DFT results

cubic Zn4Te3Se [P-43m, no. 215] by HSE06 with spin-orbit coupling where it matters, averaged at 300 K, over all directions → ⟨m_h*⟩ (HSE06) 0.49 m_e
orthorhombic Al2FeMn [Pmm2, no. 25] by r2SCAN → plasma frequency ω_p 2.84 eV, root mean square (RMS) electron velocity on the Fermi surface 3.01 ×10⁵ m/s, electrical resistivity times electron MFP 19.6 ×10⁻¹⁶ Ω m², minimum plasma frequency 2.08 eV, largest intraband plasma frequency 3.75 eV, resistivity × MFP along the best axis 11.4 ×10⁻¹⁶ Ω m²
trigonal Zn2CaN2 [P-3m1, no. 164] by LDA → computed band-gap energy 1.0 eV; vs expt.: band gap = 1.9 eV (crystalline Zn2CaN2, powder, 300 K, optical absorption)
orthorhombic MgSe [Pmmn, no. 59] by r2SCAN (remark: without LO-TO splitting) → ω_max(Γ) 340 cm⁻¹
LiAc2WO6 [P21/c] by HSE06 → computed lowest direct bandgap 1.69 eV
Ta2AuAl [I4/mmm] by PBEsol → atomic volume 17 Å3/atom
orthorhombic Al2CuIr [Cmme, no. 67], neutral Al antisite on the Cu site, 32-atom cell, from the pure elements by MACE-MPA-0 (machine-learned potential) → defect formation enthalpy ΔH_f 0.3 eV
Sc2SeS2 [Fddd], element: S by the Bethe-Salpeter equation for an X-ray absorption spectrum (on r²SCAN's bands) → BSE-calculated cross-section σ at the first peak of the sulfur K-edge NEXAFS spectrum 0.18 Mb